Simulation summary

With the study of a defect in HSE06 (with r2SCAN's lattice and size correction), we obtain for substitutional P on the C site (P_C) in 6H-SiC a depth of the defect donor level from the conduction band edge (HSE06 hybrid functional) of 0.12 eV and a HSE06 depth of the defect's deepest level from the nearer band edge of 0.12 eV.

Calculations on PrTeSe2 (space group Cmcm) with r2SCAN+D4 yield a crystallographic density Dx of 6.49 g/cc, a decomposition energy ΔEd (compound minus competing phases) of 43 meV per atom and a density of states at the Fermi level of 0.17 per eV per atom.

With r2SCAN+rVV10 shifted to the HSE06 gap, we obtain for rhombohedral francium rubidium cadmium antimonide (Fr2Rb2CdSb2) (space group R-3m) a theoretical absorption onset relative to the band gap of 0.77 eV and a threshold energy for direct absorption of 10 per micrometer of 2.24 eV.

Calculations on orthorhombic ordered CaTe0.8S0.2 (space group Immm) with r2SCAN + spin-orbit coupling yield an undoped electrical conductivity over relaxation time along the a axis at 900 K of 0.00031 ×10¹⁸ per Ω m s, a ratio of b-axis electrical conductivity to relaxation time at 900 K without doping of 0.00025 ×10¹⁸ per Ω m s and a c-axis electrical conductivity per relaxation time σ/τ of the undoped material at 900 K of 0.00016 ×10¹⁸ per Ω m s.

Calculations on hexagonal Mn-Fe-Ga compound MnFe6Ga (space group P-6m2) with r2SCAN meta-GGA yield a dNN(Fe–Fe) of 2.45 angstrom, a minimum iron–gallium bond distance d_min of 2.59 angstrom and a minimum manganese–iron bond distance d_min of 2.59 angstrom.

Calculations on cubic scandium titanium nitride (ScTiN2) (space group Fd-3m) (pH: 7) with a Pourbaix diagram (r2SCAN, with tabulated energies of ions and oxides) yield a ΔG_pbx (pH 7, 1.23 V) of 3.25 eV atom⁻¹, a dissolved plus gaseous atom fraction on an O- and H-free basis (pH = 7, E = 1.23 V) of 50 % and a Pilling–Bedworth ratio for the O-containing solids formed at pH 7 and 1.23 V of 1.6.

With r2SCAN+rVV10, we obtain for Nb2O3F3 (space group I213) a crystallographic density Dx of 3.89 g/cc, a decomposition energy ΔEd (compound minus competing phases) of -16 meV per atom, a cohesive energy per atom of 6.24 eV atom⁻¹ and a density of states at the Fermi level of 0.20 per eV per atom.

Calculations on RbGaCl3 (space group P21/c) with r2SCAN+rVV10 yield a convex hull distance ΔE_hull of 12 meV per atom, a cohesive energy per atom of 3.32 eV atom⁻¹ and a crystallographic density Dx of 2.82 g/cc.

With DFT (PBEsol), we obtain for tetragonal Fe-Ir compound Fe4Ir (space group I4/m) (+3% [110] uniaxial strain, lateral dimensions fixed) (remark: without LO-TO splitting) a highest-frequency Γ mode without LO–TO splitting of 291 cm-1.

With r2SCAN meta-GGA, we obtain for rhombohedral ordered Mg0.8Zn0.2Se (space group R3m) (lattice parameters set to Mg4ZnS5 values) a lowest optical-branch frequency at the BZ center (negative for an imaginary mode) of 22.51 cm-1.

With HSE06 hybrid DFT, we obtain for Ge5TeSe4 (space group C2/m) a theoretical E_gap of 0.3 eV.

Calculations on a Ti-site vacancy (V_Ti) in tetragonal SrTiO3 with r2SCAN with HSE06 band edges (remark: further charges may be stable; By its imaginary polar vibration the perfect crystal would distort at 0 K, and these numbers are for the undistorted form) yield a zero-phonon line (ZPL) for electron capture at q = +1 of 2.25 eV, a lattice reorganization energy λ (e⁻ capture, initial q = +1) of 1.11 eV, an average phonon energy for electron capture in charge state +1 of 94 meV, a Huang–Rhys factor (lower bound) for electron capture in the +1 charge state of 11.8, a classical barrier for nonradiative electron capture in the +1 charge state of 0.29 eV and a PL band maximum ħω_max for radiative capture of a CBM electron in charge state +1 of 1.14 eV.

With v2-sregTM, we obtain for A15 Mo3Pt a density of states within about 0.4 eV of the Fermi energy of 0.970 states/eV per atom.

With r2SCAN + spin-orbit coupling, we obtain for conduction electrons in trigonal Ge3TeSe2 (space group P3m1) (remark: The undoped crystal's own electrons and holes change the coefficient by 10 μV/K or more up to 10¹⁸ per cm³ at 600 K and up to 10¹⁹ at 900 K, and the second set's often at heavier doping and lower temperature too. Those values hang on the gap, and on giving electrons and holes the same relaxation time. r2SCAN usually makes a gap too narrow. HSE06 gives these bands a gap of 0.55 eV) a S (900 K, doping 1e+18 cm⁻³) of -108 μV/K, a S (900 K, doping 1e+19 cm⁻³) of -269 μV/K, a S (900 K, doping 1e+20 cm⁻³) of -225 μV/K and a S (900 K, doping 1e+21 cm⁻³) of -121 μV/K.

With r2SCAN + spin-orbit coupling, we obtain for holes in TaO2 (space group I41/a) (remark: The undoped crystal's own electrons and holes change the coefficient by 10 μV/K or more up to 10¹⁹ per cm³ at 600 K and up to 10²⁰ at 900 K, and the second set's often at heavier doping and lower temperature too. Those values, of which some even have their sign reversed, hang on the gap, and on giving electrons and holes the same relaxation time. r2SCAN usually makes a gap too narrow. HSE06 gives these bands a gap of 1.32 eV; The holes are so heavy that they may hop rather than move in bands, which the calculation assumes) a S (600 K, doping 1e+18 cm⁻³) of -124 μV/K, a S (600 K, doping 1e+19 cm⁻³) of 509 μV/K, a S (600 K, doping 1e+20 cm⁻³) of 401 μV/K and a S (600 K, doping 1e+21 cm⁻³) of 215 μV/K.

With r2SCAN meta-GGA, we obtain for hexagonal Fe-Ir compound FeIr5 (space group P-62m) a second-order elastic constant C11 of 547 GPa, a second-order elastic constant C12 of 195 GPa, a second-order elastic constant C13 of 227 GPa, a second-order elastic constant C33 of 542 GPa and a second-order elastic constant C44 of 118 GPa.

Calculations on the TaCr2/Ga2AsSb(110) metal-semiconductor junction with r2SCAN meta-GGA yield an energy per unit interface area of 0.98 J/m2.

With HSE06 + spin-orbit coupling, we obtain for K3As (space group P63/mmc) an undoped electrical conductivity over relaxation time along the a axis at 600 K of 0.019 ×10¹⁸ per Ω m s, an undoped electrical conductivity over relaxation time along the a axis at 900 K of 0.29 ×10¹⁸ per Ω m s, a c-axis electrical conductivity per relaxation time σ/τ of the undoped material at 600 K of 0.026 ×10¹⁸ per Ω m s and a c-axis electrical conductivity per relaxation time σ/τ of the undoped material at 900 K of 0.39 ×10¹⁸ per Ω m s.

With r2SCAN meta-GGA, we obtain for recoil-free γ-ray resonance absorption by neptunium-237 in orthorhombic zinc neptunium oxide (ZnNpO4) (space group Cmmm) a Np isomer shift δ (vs. NpAl2) of -55 mm/s.

Calculations on orthorhombic LaSiAs3 (space group Pna21) with r2SCAN meta-GGA yield an a-axis hole effective mass of 0.38 m0, a hole effective mass along the c axis of 0.63 m0 and a m*h,b of 4.6 m0.

With r2SCAN meta-GGA, we obtain for La substituting for Ba in BaAgAsTe3 (space group P21/m) (1 in 4) a unit-cell edge length a of 8.676 angstrom, a unit-cell parameter b of 4.564 angstrom, a lattice parameter c of 9.874 angstrom, a doped-site bond distance d_avg, averaged over the 10 nearest neighbours of 3.488 angstrom and a ΔV_atom/V_atom of -0.447 %.

With HSE06 hybrid DFT, we obtain for monoclinic hafnium zirconium palladium antimonide (Hf2ZrPd4Sb4) (space group Pm) a theoretical E_gap of 0.0 eV.

Calculations on tetragonal MgLaNO (space group P4/mmm) with RPA@r2SCAN yield a formation enthalpy of -1.8 eV atom⁻¹.

With r2SCAN+U, we obtain for Sr2FeUO6 (space group P21/c) a shear modulus G of 46 GPa and a Young's modulus (Y) of 123 GPa.